Calculated properties

DFT (LDA) gives Co2CrS4 [P-42m] (remark: doubtful: it relaxed to a cell whose proportions differ from the given one's by over 8%) an atomic volume of 17.0 Å³ per atom. DFT-r2SCAN predicts that B<sub>4</sub>Os<sub>4</sub>Sm [P4<sub>2</sub>/n, #86] has an electric field gradient V<sub>zz</sub> at B of 1.50 ×10²¹ V/m², an abs(C<sub>Q</sub>) for B of 1.47 MHz and a highest nuclear quadrupole resonance frequency of boron of 0.753 MHz. Measurements on TlInSe2 (I4/mcm) find a = 8.064, c = 6.833 Å (diffraction). BLYP predicts that tetragonal thallium indium diselenide has a lattice constant a of 8.635 Å and a lattice constant c of 7.156 Å. DFT-r2SCAN predicts that La5B4N9 [Pbcm] (at 600 K) has a frequency at which the normalised accumulated lattice thermal conductivity for 100 nm crystallites reaches 50% of 52 cm⁻¹ and a frequency at which the normalised accumulated lattice thermal conductivity for 100 nm crystallites reaches 90% of 221 cm⁻¹. DFT-r2SCAN predicts that the (22-1) KYW surface [C2/c, #15] (outermost layer O, subsurface KWO, from the bulk band edges) has a surface ionization potential (IP) of 7.19 eV. r2SCAN+rVV10 predicts that the orthorhombic nickel monosilicide (011)/cubic cadmium telluride (100) interface has a shortest film–substrate distance of 2.52 Å and an interface dipole potential of -0.77 eV. DFT-r2SCAN predicts that Mg<sub>2</sub>N<sub>4</sub>WZn [I-42m, #121] has a static dielectric constant ε<sub>0</sub> of 10.3. r2SCAN+rVV10 gives N<sub>4</sub>PtSr<sub>8</sub> [R-3m, #166] a D(E<sub>F</sub>) with spin-orbit interaction of 0.13 per eV per atom.